Computed values

optB88-vdW gives CsRbV2P4 (F-43m) a bulk modulus K of 46 GPa.
r2SCAN gives ZnNi6Mn (P4/mmm, tetragonal) a bulk modulus K of 192 GPa.
r2SCAN predicts that ZnTi4SiN2 (P-6m2, hexagonal) has a bulk modulus K of 169 GPa.
r2SCAN gives Al16Fe3Y4 (P4/mmm, tetragonal) a bulk modulus K of 88 GPa.
r2SCAN gives Ir3Co3Ti2 (Pmmm, orthorhombic) a bulk modulus K of 218 GPa.
r2SCAN predicts that Ni3MnLa2Ge4 (P-4m2, tetragonal) has a bulk modulus K of 108 GPa.
vdW-DF3-opt2 predicts that filled skutterudite Ru4LaSb12 has a bulk modulus K of 99 GPa. In the lab, it shows a bulk modulus of 98 GPa.
PBEsol predicts that RuV5 (Cmmm, orthorhombic) has a bulk modulus K of 228 GPa.
r2SCAN+U gives VMgY2O6 (C2/m, monoclinic) a bulk modulus K of 160 GPa.
r2SCAN gives Be5Fe (F-43m, cubic) a bulk modulus K of 127 GPa.
optPBE-vdW gives CsRbAu2H6 (I-4m2) a bulk modulus K of 14 GPa.
r2SCAN+U predicts that MnCs2P2O7 (Pnma, orthorhombic) has a bulk modulus K of 34 GPa.